gamma-BrCu in #216 by BLYP → calculated band gap Eg 0.38 eV [experiment: band gap = 2.94 eV (cubic, 300 K, direct)]
Ge2MnSr in #11 by r²SCAN → unscreened plasma frequency 3.02 eV, vF,rms 4.89 ×10⁵ m/s, ρ0λ product 28.5 ×10⁻¹⁶ Ω m², minimum plasma frequency 1.80 eV, largest principal plasma frequency 3.97 eV, best-axis ρλ 17.0 ×10⁻¹⁶ Ω m²
CuAgAu2 in P4/mmm by PBEsol with spin–orbit coupling → Drude plasma frequency 7.7 eV, ⟨v_F²⟩^(1/2) 1.09 ×10⁶ m/s, ħω_ln 10 meV, λ-weighted rms phonon frequency √⟨ω²⟩ 13 meV, EPC constant λ × second moment of the phonon energy ⟨ω²⟩ 28 meV², phonon energy at which the cumulative electron-phonon coupling λ(ω) reaches half its total 10 meV
MnO3Se in #14, T = 300 K by r²SCAN+U → phonon frequency below which 50% of the heat is carried for a grain size of 100 nm 37 cm^-1, phonon frequency below which 90% of the heat is carried for a grain size of 100 nm 186 cm^-1
amorphous Bi0.61Al0.32Ge0.07O1.535 by r²SCAN+rVV10 (remark: a learned potential made the glass) → specific mass 6.95 g/cm^3
CdIn2GeAs4 in I-42m by r²SCAN+rVV10 → modulus of rigidity (G) 30 GPa, modulus of elasticity in tension 77 GPa
rutile RuO2(100)/cubic BaF2(110) by r²SCAN+rVV10 with HSE06 band edges (remark: this method failed a lab check: a barrier's change between two metals on one substrate) → electron barrier height 3.15 eV, hole barrier height 5.68 eV
AgBHg2S4 in #31 by r²SCAN → enthalpy of formation -0.28 eV atom⁻¹
CuGeSe7Y3 in #173 by r²SCAN shifted to the HSE06 gap → calculated E_onset − Eg 0.31 eV, direct optical absorption onset E_onset at 10 μm⁻¹ 2.98 eV, absorption coefficient at 589 nm from direct transitions 0.0074 per μm, ideal PCE at 0.5 μm absorber thickness (direct transitions only) 13.1 %
Sc2Cu2Zn in Immm by r²SCAN → EFG Vzz (Sc) -0.74 ×10²¹ V/m², (Vxx − Vyy)/Vzz at the Sc site 0.26, magnitude of the Sc quadrupole coupling constant 3.93 MHz, highest Sc NQR frequency 0.836 MHz, EFG Vzz (Cu) 6.30 ×10²¹ V/m², (Vxx − Vyy)/Vzz at the Cu site 0.16
PdSSb in #29 by r²SCAN → density of states at the Fermi energy 0.52 per eV per atom
CuO3Ru in #204 by r²SCAN+U → modulus of rigidity (G) 95 GPa, modulus of elasticity in tension 251 GPa
GaS in #160 by rev-vdW-DF2 → calculated minimum direct band gap 1.406 eV [experiment: GaS (P63/mmc): smallest direct gap = 3.05 eV]
PtS in #131 by r²SCAN → per-axis u_rms of S at T = 0 K 4.1 pm, per-axis u_rms of S at T = 300 K 7.1 pm, per-axis u_rms of Pt at T = 0 K 3.0 pm, per-axis u_rms of Pt at T = 300 K 7.2 pm
HfNbAs2Te2 in Imm2 by r²SCAN → mean net atomic charge of Hf from Bader analysis 1.71 e, mean net atomic charge of Nb from Bader analysis 1.29 e, mean net atomic charge of As from Bader analysis -0.80 e, mean net atomic charge of Te from Bader analysis -0.70 e
TeSe3O in P1, +2% biaxial strain in the (010) plane by HSE06 → lowest zone-center optical phonon frequency (negative if imaginary) 30.46 cm^-1
BaS2 in #71 by LDA → lowest zone-center optical phonon frequency (negative if imaginary) 94.63 cm^-1
ordered Ge0.4375Si0.5625 in #1 by r²SCAN with spin–orbit coupling → valence-band split-off energy 0.16 eV, valence-band spin splitting Δv 0.00 meV, CB spin splitting 1 meV
LiCa2C3H in P4/mbm, holes by HSE06 with spin–orbit coupling → max. power factor/τ (T = 300 K) 3.4 ×10¹⁰ W/(m K² s), max. power factor/τ (T = 600 K) 15 ×10¹⁰ W/(m K² s), max. power factor/τ (T = 900 K) 33 ×10¹⁰ W/(m K² s)
BCa2Ru2Si2 in #12 by r²SCAN → enthalpy of formation -0.66 eV atom⁻¹
magnesiochromite (Cr2MgO4) by r²SCAN+U → modulus of rigidity (G) 77 GPa, modulus of elasticity in tension 202 GPa
CrB-type AlHf in #63 by r²SCAN → volumetric mass density 9.09 g/cm^3, cohesive energy Ec 5.43 eV atom⁻¹, electronic density of states at the Fermi level N(EF) 0.512 per eV per atom [experiment: density = 8.97 g/cm³ (Bf type, powder, directly measured density)]
AlCNSi in #26 by r²SCAN → aa component of the lattice thermal conductivity tensor at 300 K (BTE with r2SCAN force constants) 280.24 W/mK, lattice thermal conductivity along the b axis at 300 K (BTE, r2SCAN) 194.57 W/mK, lattice thermal conductivity along [001] at 300 K obtained by solving the BTE with r2SCAN force constants 225.66 W/mK, phonon mean free path at 50% cumulative lattice thermal conductivity at 300 K (BTE, r2SCAN) 366.0 nm, direction-averaged phonon thermal conductivity of the isotopically pure crystal at 300 K from the Boltzmann transport equation with r2SCAN 242.12 W/mK, four-phonon scattering rate of heat-carrying phonons normalized to their total rate at 300 K (Boltzmann equation, r2SCAN functional) 1.5 %
α-cristobalite SiO2 in P41212 by mBJ → calculated minimum direct band gap 8.985 eV [experiment: SiO2 (P42/mnm): optical gap = 8.75 eV (single crystal, 290 K, optical absorption threshold)]
stannite Cu2SiTe4Zn by AMSET without the carriers' screening of phonons (r²SCAN's bands fitted to HSE06's, with spin-orbit coupling) → relative contribution of polar optical phonons to hole scattering in the pure crystal at 300 K 92 %, p-type power factor anisotropy at 300 K (AMSET, best-axis peak over worst-axis value at the same doping) 1.1, (S²σ)_max for hole doping along the highest-PF axis (AMSET, T = 300 K) 21.4 μW/(cm K²), electrical conductivity σ computed with AMSET for 10¹⁹ cm⁻³ hole doping at 300 K 237 S/cm, μh (p = 10¹⁹ cm⁻³, 300 K, AMSET) 148 cm2/V·s
Ag3La2Pt2 in #12 by r²SCAN → CIE L* 72, a* 3, b* value 3, C* (CIELAB color) 4
interface of GaAsSb (Sb fraction 0.9375) with AlAsSb (Sb fraction 0.9375), coherently strained to (001)-oriented GaSb by HSE06 with spin–orbit coupling → CBM of the second layer relative to the first layer 0.525 eV, VBM of the first layer relative to the second layer 0.477 eV, calculated energy gap of the first layer 0.500 eV, calculated energy gap of the second layer 1.502 eV
ordered Mg0.25Cd0.25Zn0.5O in #121 by r²SCAN (remark: without LO-TO splitting) → maximum zone-center phonon frequency (no LO-TO splitting) 554 cm^-1
ordered In0.75Al0.25Sb in #121 by HSE06 with spin–orbit coupling → undoped electrical conductivity over relaxation time along the a axis at 600 K 0.0050 ×10¹⁸ per Ω m s, undoped electrical conductivity over relaxation time along the a axis at 900 K 0.072 ×10¹⁸ per Ω m s, undoped electrical conductivity over relaxation time along the c axis at 600 K 0.0047 ×10¹⁸ per Ω m s, undoped electrical conductivity over relaxation time along the c axis at 900 K 0.066 ×10¹⁸ per Ω m s
H6In5O12Sn in #1 by r²SCAN, for the best-conducting or the mean polarisation → interband onset energy (interband ε₂ = 1, best-conducting or average polarisation) 4.89 eV, first plasmon energy Ep (best-conducting or mean polarisation) 1.60 eV
Bi2RhSc6 in #189 by r²SCAN → modulus of rigidity (G) 40.2 GPa, modulus of elasticity in tension 102 GPa, Poisson's ratio 0.27, volumetric mass density 6.27 g/cm^3, bulk modulus under hydrostatic loading 74.2 GPa, universal anisotropy 0.13
Cd2F9MnTl3 in #164 by r²SCAN+U → electron density-of-states effective mass 1.3 m_0, conduction-band effective DOS at 300 K 3.6e+19 cm⁻³, energy separation to the next conduction band of the same spin 0.43 eV, hole effective mass 2.8 m_0, density-of-states mass md* for holes 4.3 m_0, effective density of states in the valence band at 300 K 2.2e+20 cm⁻³